[r²SCAN+rVV10] Al1 Ca2 Sc2 Zn7 (space group P2₁), middle pair (remark: doubtful): E_int of the pair (< 0 for attraction) = -0.007 eV
[r²SCAN] Ca1 Li1 Sb1 (001) surface (space group Pnma), outermost layer Ca, subsurface Sb: surface formation energy = 0.76 J/m^2
[r²SCAN] N1 O1 S2 Y3 (space group C2/m), T = 600 K: median mean free path (MFP) of heat-conducting phonons = 25 nm, median phonon group velocity (heat-carrying modes) = 3.1 km s⁻¹, κ-weighted median phonon relaxation time = 7.6 ps
[r²SCAN] ThOs2Ge2 (space group I4/mmm): density of states at the Fermi level with spin-orbit coupling = 0.51 per eV per atom
[LAK] orthorhombic SiS2 (space group Ibam): V/N = 25.2 Å3/atom; vs observed: volume 24.96 Å³/atom (diffraction)
[r²SCAN] Ce2 La1 O6 Y1 (space group P3m1): calculated band-gap energy = 0.43 eV
[r²SCAN] L13 Pt₃Cu, fluorine interstitial (Fᵢ): single-atom fluorine binding energy in the host = -0.30 eV, lattice volume expansion due to a single fluorine interstitial = 10.2 Å³, net cell magnetic moment change ΔM for one added F atom = 0.00 μ_B
[HSE] Al1 N3 P3 Sb5 (space group P3m1): calculated band-gap energy = 0.50 eV
[rev-vdW-DF2] A15 Ta3Au (space group Pm-3n), Y substituting for Au, 1 in 8 (remark: doubtful: it includes the strain energy of another functional's geometry): substitution energy = 2.32 eV
[DFT-LDA] Al2 Cu1 Ta1 (space group P4/mmm): ΔHf = -0.27 eV per atom
[r²SCAN] Mo2 Nb3 W3 (space group Immm): density of states at the Fermi level with spin-orbit coupling = 0.45 per eV per atom
[r²SCAN+rVV10] Ca1 Mn1 Te2 (space group P3̄m1) (remark: without LO-TO splitting): highest-frequency Γ mode without LO–TO splitting = 232 1/cm
[r²SCAN+U] F4 Np1 O2 Rb2 (space group C2/m): VBM offset between the two spin channels = 0.47 eV, absolute difference between majority- and minority-spin CBM energies = 0.31 eV
[r²SCAN] Li4 Nb1 O12 Ta3 (space group R3): square of the largest thickness-shear coupling factor k = 34.1 %, largest effective transverse piezoelectric coefficient of a clamped film = 3.38 C m⁻², largest energy harvesting figure of merit e31,f²/ε = 30.2 GPa
[HSE] Ba1 N2 Ti1 (space group P4/nmm): calculated smallest direct gap = 1.97 eV, calculated band-gap energy (incl. SOC) = 1.71 eV
[r²SCAN] Au1 Cu1 Sc1 (space group I4mm): average Bader charge of Sc = 1.62 e, average Bader charge of Cu = -0.39 e, average Bader charge of Au = -1.24 e
[r²SCAN+rVV10] BiScS3 (space group P21/m): n-type DOS effective mass = 0.98 m_e, Nc at 300 K = 2.4e+19 per cm³, gap to the next-higher conduction band = 0.65 eV, effective mass of a hole (m*h) = 0.69 m_e, effective hole mass for density of states calculations = 1.2 m_e, effective density of states for holes at T = 300 K = 3.2e+19 per cm³
[r²SCAN] Al1 Nb4 Ti4 (space group Fmmm): V/N = 17.6 Å3/atom
[r²SCAN+rVV10] Ag2 S3 Sn1 Zn1 (space group Ima2): ΔHf = -0.45 eV per atom
[r²SCAN] Bi1 Ge2 Li1 O6 (space group C2/c): energy above the hull (EAH) = 63 meV per atom, cohesive energy (E_coh) = 4.61 eV per atom, theoretical density = 5.53 g/cm^3, formation energy per atom including spin-orbit coupling = -1.694 eV per atom
[r²SCAN] zinc metatitanate (space group Cmc2₁) (remark: signs depend on the cell's orientation): clamped-ion electro-optic coefficient r42 = 0.36 pm/V, clamped-ion electro-optic coefficient r51 = 0.16 pm/V, clamped-ion electro-optic coefficient r33 = 1.95 pm/V, clamped-ion electro-optic coefficient r23 = 0.37 pm/V, clamped-ion electro-optic coefficient r13 = 0.14 pm/V
[HSE] Hg3Te2Br2 (space group I213): calculated band-gap energy = 2.55 eV; vs observed: band gap 2.7 eV (cubic)
[HSE] Ge1 Mg4 Si1 (space group R3̄m): calculated band-gap energy = 0.53 eV
[r²SCAN+rVV10 shifted to the HSE06 gap] Ag1 La1 Sn1 Te3 (space group P2₁/m): calculated absorption onset energy minus bandgap = 0.39 eV, absorption threshold for vertical transitions at α = 10 μm⁻¹ = 1.94 eV, absorption coefficient at 589 nm from direct transitions = 17 per μm, limiting efficiency of a 0.5-micrometre-thick solar cell based on the direct absorption spectrum = 22.5 %